Computed values

monoclinic CsNi(CN)₂ [C2/m]; r2SCAN; density: 3.23 g/cm^3; energy relative to competing phases: 276 meV per atom; cohesive energy per atom: 4.99 eV atom⁻¹
tetragonal calcium osmium boride (CaOsB) [P4/nmm]; r2SCAN; net spin moment: 0.00 Bohr magnetons per atom
demicheleite-(I) (BiSI) [Pnma], neutral Bi vacancy, 24-atom cell, from the pure elements; PBEsol; formation energy: 2.99 eV
NaCl-type ScS, at 2 GPa; PW91; volume: 17.4 Å³/atom; vs measured: ScS (Fm-3m) at ambient pressure: volume = 17.23 Å³/atom (diffraction)
orthorhombic potassium tantalum telluride (K₃TaTe₄) [Cmc2₁]; PBE; density: 4.09 g/cm^3; energy relative to competing phases: -52 meV per atom; cohesive energy per atom: 3.34 eV atom⁻¹
triclinic mercury nickel tungsten oxide (Hg₂NiWO₆) [P1]; r2SCAN; density: 8.43 g/cm^3; energy relative to competing phases: 98 meV per atom; cohesive energy per atom: 4.32 eV atom⁻¹
orthorhombic sodium chromium chloride (Na₂CrCl₄) [Pbam]; PBE; ΔH_f: -1.45 eV atom⁻¹
tetragonal ordered NiSe₀.₅Te₀.₅ [P4mm], ultrathin sheet, 3 layers thick; PBE+D3(BJ); cleavage energy E_cl: 0.96 J/m²
tetragonal cesium lanthanum iodide (CsLa₂I₅) [I4/mcm], compare: mixture; LDA; LDA equilibrium volume: 36.15 Å³/atom; formation energy in the local density approximation: -1.459 eV atom⁻¹
rhombohedral strontium mercury oxide (SrHgO₂) [R3̄m], start: r²SCAN; G0W0@r²SCAN; minimum over k of E_c(k) − E_v(k) in r2SCAN-based G0W0: 4.88 eV; r2SCAN-based G0W0 direct–fundamental gap difference: 0.25 eV
cubic manganese tin carbide (Mn₃SnC) [Pm3̄m]; r2SCAN; density: 7.16 g/cm^3; energy relative to competing phases: -27 meV per atom; cohesive energy per atom: 4.21 eV atom⁻¹; N(E_F): 0.77 per eV per atom
rhombohedral ordered Ga₀.₂₅Sc₀.₂₅In₀.₅N [R3̄m]; r2SCAN; hole effective mass m_h* harmonically averaged over directions: 0.467 m_0
B2 YZn [Pm-3m], +1.5% uniaxial strain along [001]; LDA; volume: 20.9 Å³/atom; vs measured: unstrained YZn (Pm-3m): volume = 22.90 Å³/atom (diffraction)
rhombohedral potassium lanthanum sulfide (KLaS₂) [R3̄m]; r2SCAN; volume: 29.1 Å³/atom; vs measured: volume = 28.79 Å³/atom (300 K, diffraction)
carbon-doped GaP with a dopant concentration of 10^18.2 cm⁻³, annealed at 375 °C after growth at 1000 °C, an anion share of 0 and a hydrogen pressure of 10^−1.5 bar; VASP (PBEsol); base-10 logarithm of the hole concentration per cm³: 18.10; acceptor depth: 0.0392 eV; supersaturation Δμ: 0.424 eV
monoclinic V₅B₄S₄ [P2/m]; PBE; bulk modulus K: 146 GPa